Calculated properties

Task: estimate the hybrid DFT (HSE06) result for Hf₂RuPd (Fm3̄m).
Answer: V/N 18 Å3/atom

Q: What does DFT (r2SCAN) give for tetragonal germanium(IV) oxide ((110) plane strained biaxially by -2.25%)?
A: The V/N is 9 Å3/atom.
In experiments on unstrained GeO2 (P42/mnm), the volume is 9.26 Å³/atom (diffraction).

Q: What does PET-MAD (a learned potential that was trained on r2SCAN), at its own relaxed structure and not DFT's give for Nb₅Ga₃ (I4/mcm)?
A: The V/N is 17 Å3/atom.
In experiments on it, the volume is 16.78 Å³/atom (diffraction).

Task: estimate the r2SCAN+rVV10 result for Nb₅Co (Cmmm).
Answer: V/N 17 Å3/atom